Zn4Cu5Pd in C2/m, #12
functional: DFT (r2SCAN)
absorption of a small sphere in water (400 to 700 nm): 25 μm²/μm³
absorption of a small sphere in water (700 to 1350 nm): 1.4 μm²/μm³

PbCl2 in P2_1/m, #11, +1.5% biaxial strain parallel to (100)
functional: vdW-DF2
volume: 32.5 Å³/atom
measured: unstrained PbCl2 (Pnma): volume 25.91 Å³/atom (diffraction)